Simulation summary

| compound | symmetry | system | functional | remark | result | experiment |
|---|---|---|---|---|---|---|
| Mn2FeV3O8 | R3m | - | BEEF-vdW | - | V/N 11.1 Å³/atom | - |
| Ta3Ga2 | P4/mbm | (211) surface, ending in Ta over 2 Ga and, on the other side, ending in Ta over Ta and 2 Ga | r2SCAN | - | avg. surface energy γ_s 2.44 J m⁻²; mean direction-averaged surface stress (tensile positive) 2.6 N/m | - |
| Gd2O3 | R-3c | - | r2SCAN | - | T_N 10 K; magnetic transition temperature from mean-field theory (MFT) 16 K; Curie-Weiss temperature θ_CW -24 K; total magnon bandwidth W_mag 1.2 meV; max. magnon speed 0.39 km s⁻¹; minimum spin-wave velocity 0.33 km s⁻¹ | Gd2O3 (Ia-3): Curie-Weiss temperature = -17 K; Gd2O3 (cubic, Ia-3): Néel temperature = 1.6 K (approximate) |
| Cs2PaO4 | I4/mmm | - | r2SCAN | - | DOS at E_F with SOC 0.51 per eV per atom | - |
| I41/amd Sn(110) on P42/nmc HfO2(101) | - | - | r2SCAN+rVV10 | this method failed a lab check: work of separation | separation work 0.55 J m⁻² | - |
| LaCo2B2 | I4/mmm | - | r2SCAN | - | rms vibrational amplitude of lanthanum along a single axis at T = 298 K 0.077 angstrom; rms vibrational amplitude of cobalt along a single axis at T = 298 K 0.059 angstrom; rms vibrational amplitude of boron along a single axis at T = 298 K 0.075 angstrom | - |
| wurtzite AlAs | - | -2.4% [0001] uniaxial strain | r2SCAN | - | E_strain 6.274 meV atom⁻¹; axial stress under uniaxial loading (tensile positive) -3.654 GPa | - |
| ZnAlPSe | R3m | zinc-site iron (Fe_Zn) | HSE06 | - | trap level E_t − E_v (0/+1) 0.26 eV; donor ionization energy (0/+1) 2.65 eV; acceptor ionization energy (−1/0) 2.53 eV; trap depth E_c − E_t (−1/0) 0.38 eV | - |
| LaLu3O6 | Pmn21 | - | r2SCAN | - | V/N 13.0 Å³/atom | - |
| BaRh2 | Fd-3m | - | r2SCAN | - | Ba-projected ⟨ω_ph⟩ 98 cm^-1; Rh-projected ⟨ω_ph⟩ 99 cm^-1 | - |
| SrMg4Ir | Pmma | - | r2SCAN | - | main component V_zz of the EFG tensor at Sr 3.84 ×10²¹ V/m²; asymmetry parameter of the electric field gradient at Sr 0.78; modulus of the strontium nuclear quadrupole coupling e²Qq/h 28.3 MHz; highest NQR transition frequency for Sr 4.48 MHz | - |
| ZrScV10 | C2/m | - | MACE-MPA-0 (machine-learned potential) | - | lowest q = 0 optical phonon frequency ν_opt (minus sign if imaginary) 84.90 cm^-1 | - |